Calculated properties

Crystal, Symmetry, System, Functional, Result, experimental value
cubic CaF₂, -, -1% (001) biaxial strain, DFT (PBE), V/N 13.7 Å³ per atom, unstrained CaF2 (Fm-3m): volume 13.59 Å³/atom (diffraction)
InGaSe2, P-6m2, -, DFT-LDA, frequency of the lowest Γ-point optical mode (negative values denote imaginary frequencies) 12.84 1/cm, -
Sn₂S₃Se, "Cm, No. 8", "2D form, 2-layer slab", PET-OMAD-S+D3(BJ) (machine-learned potential), cleavage energy E_cl 0.54 J m-2, -
B2 ZrRu, Pm-3m, -, DFT (PBEsol), "elastic stiffness coefficient c44 68.27 GPa; Poisson's ratio (Voigt–Reuss–Hill average) 0.313; speed of sound (longitudinal, polycrystalline) 5.755 km/s; transverse wave speed c_T in a polycrystalline solid 3.002 km/s; Debye characteristic temperature from elastic data 389.8 K", -
NbW₂, "P3̄m1, No. 164", -, r2SCAN meta-GGA, frequency of the lowest Γ-point optical mode (negative values denote imaginary frequencies) 157.8 1/cm, -
SrPb(CO₃)₂, "Pm, No. 6", -, r2SCAN meta-GGA, V/N 13.7 Å³ per atom, -
brucite MgH2O2, P-3m1, +3% biaxial strain in the (0001) plane, DFT-LDA, V/N 7.7 Å³ per atom, unstrained MgH2O2 (P-3m1): volume 8.15 Å³/atom (diffraction)
Ga₄As₃N, "P4̄3m, No. 215", -, PET-OMAD-S (machine-learned potential), incompressibility 82 GPa, -
Al(CO₃)F, "P6̄2c, No. 190", -, the Bethe-Salpeter equation (on r²SCAN's bands), S_1 exciton binding energy (BSE) 4.338 eV; first bright exciton energy above S_1 1885 meV; total oscillator strength per unit volume of the lowest-energy bright exciton 11.31 per nm³; oscillator strength of the first bright exciton along its strongest polarization direction 17.0 per nm³; ΔE_ST 335.5 meV, -
perovskite MgCNi₃, -, -1.2% (001) biaxial strain, PW91, N(E) within ~0.2 eV of E_F 0.866 states/eV per atom; strain-induced change in total energy 3.637 meV per atom; mean in-plane normal stress in the tension-positive convention -4.408 GPa, -
NaCl-type HgO, -, -, optB86b-vdW, crystal density 12.41 g cm⁻³; decomposition energy (negative if stable) 138 meV per atom; electronic density of states at the Fermi level N(E_F) 0.35 per eV per atom, "HgO (montroydite, orthorhombic, Pnma): density 11.14 g/cm³"
NbV₅Ga₂, "P4̄m2, No. 115", -, r2SCAN meta-GGA, N(E) within ~0.4 eV of E_F 1.273 states/eV per atom, -